Simulation summary

Formula, Space group, Case, Functional, Remark, Calculated band gap [eV], experiment
Mn4S3Te, Cm, -, rVV10, not the ground state, 0.00, -
LaOs3IrSb12, R-3, -, DFT-HSE06, -, 0.66, -
Y4RuIn3, Im-3m, -, DFT-r2SCAN, -, 0.00, -
CdGa2SiAs4, I-42m, -, HSE06+D3, -, 1.42, -
Al2Mo5, R-3m, -, HSEsol, -, 0.00, -
calcite-type FeBO3, -, cell and ions relaxed in r2SCAN+U, G0W0@r2SCAN+U with spin-orbit coupling, -, 4.25, -
BaZnF4, Pnma, -, DFT-HSE06, -, 7.02, -
Si3Se4, C2/m, with the lattice vectors of Ge3Se4, DFT-PBEsol, -, 0.00, -
CuAl2-type FeGe2, -, under 6 GPa pressure, DFT-r2SCAN, -, 0.00, "FeGe2 (I4/mcm) at ambient pressure: band gap 0 eV (metallic, no gap)"
DyNiP, P63/mmc, -, DFT-HSE06, 4f levels left out, 0.00, -
MnP-type NiSi, Pnma, applied [001]–[100] shear of +5.4%, DFT-PBEsol, -, 0.00, "unstrained NiSi (Pnma): band gap 0 eV (metallic, no gap)"
Bi6RuO12, P-1, -, DFT-HSE06, -, 0.43, -
CuGaC4N4, P-43m, -, DFT-HSE06, -, 4.66, -
Li3Ce3HfS8, R-3m, -, DFT-r2SCAN, -, 0.51, -
Hf2N2S, P-3m1, -, MS2, -, 1.05, -
Sr2ZnZrS5, Cmc21, -, DFT-HSE06, -, 1.73, -
Rb2Ag2F7, P-1, -, DFT-HSE06, -, 1.21, -
MnSb2, Pa-3, "(001) surface, 12.9 Å film", DFT-HSE06, -, 0.00, -
BaNiAuP, P4/nmm, -, HISS, -, 0.00, -
LiSr2CuN2, P42/mnm, -, DFT-HSE06, -, 1.32, -
Li2BaSbH, Cmcm, -, DFT-HSE06, -, 1.26, -
AlNbO4, Cmmm, -, SCAN, -, 1.84, -
In1.25Y0.75O3, Ia-3, disordered solid solution, DFT-HSE06, -, 3.53, -
Co2AuCuN, P4/mmm, -, WC, not the ground state, 0.00, -